formula  space group  theory  result  measured
V2OF5  P1  r2SCAN+U  computed smallest direct band-gap energy Eg,dir 1.42 eV  -
Ca5UN4  C2/m  hybrid DFT (HSE06)  computed smallest direct band-gap energy Eg,dir 0.73 eV  -
Sr3SiO  Imma  hybrid DFT (HSE06)  computed smallest direct band-gap energy Eg,dir 0.57 eV; computed Eg (with SOC) 0.57 eV  Sr3SiO (Pnma): optical gap = 0.84 eV (from a Tauc plot for a direct gap, at room temperature, by diffuse reflectance, on a pressed powder), band gap = 0.84 eV (powder, diffuse reflectance)
NbSeS2  P-1  hybrid DFT (HSE06)  computed smallest direct band-gap energy Eg,dir 0.85 eV; computed Eg (with SOC) 0.58 eV  -
NaLiTeSe3  P2_1/m  hybrid DFT (HSE06)  computed smallest direct band-gap energy Eg,dir 1.31 eV; computed Eg (with SOC) 1.02 eV; computed direct gap Eg,dir with spin-orbit coupling included 1.20 eV  -
NaAgF3  P21/c  hybrid DFT (HSE06)  computed smallest direct band-gap energy Eg,dir 2.71 eV  -
CuC4N10H10Br2  P-1  hybrid DFT (HSE06)  computed smallest direct band-gap energy Eg,dir 3.11 eV  -
RbSn2Br5  I4/mcm  HSE06+D3  computed smallest direct band-gap energy Eg,dir 3.21 eV  band gap = 3.08 eV (powder, diffuse reflectance)
Zn2SiO4  R-3  hybrid DFT (HSE06)  computed smallest direct band-gap energy Eg,dir 4.78 eV; crystallographic density Dx 4.22 g/cc; energy relative to competing phases -42 meV per atom  band gap = 5.4 eV (willemite), density = 4 g/cm³ (willemite, specific gravity)
YPSe4  P-1  GW (G0W0@r2SCAN)  computed smallest direct band-gap energy Eg,dir 2.60 eV; quasiparticle renormalization factor Z at the VBM 0.76; QP weight at the CBM 0.79; computed Eg (with SOC) 2.52 eV; computed direct gap Eg,dir with spin-orbit coupling included 2.60 eV  -
CuSnF6  C2/c  hybrid DFT (HSE06)  computed smallest direct band-gap energy Eg,dir 4.54 eV; computed Eg (with SOC) 4.40 eV  -
NaMgF3  Pnma  optB88-vdW  computed smallest direct band-gap energy Eg,dir 7.05 eV  -
Cs4Zn5W6O25  R3  hybrid DFT (HSE06)  computed smallest direct band-gap energy Eg,dir 5.17 eV; computed Eg (with SOC) 5.16 eV  -
Na2Li2PtO4  C2/m  hybrid DFT (HSE06)  computed smallest direct band-gap energy Eg,dir 3.20 eV; computed Eg (with SOC) 3.13 eV; computed direct gap Eg,dir with spin-orbit coupling included 3.18 eV  -
KSe3  C2  hybrid DFT (HSE06)  computed smallest direct band-gap energy Eg,dir 1.20 eV; computed Eg (with SOC) 1.13 eV  -
Ac2NpO6  Pnnm  hybrid DFT (HSE06)  computed smallest direct band-gap energy Eg,dir 4.09 eV  -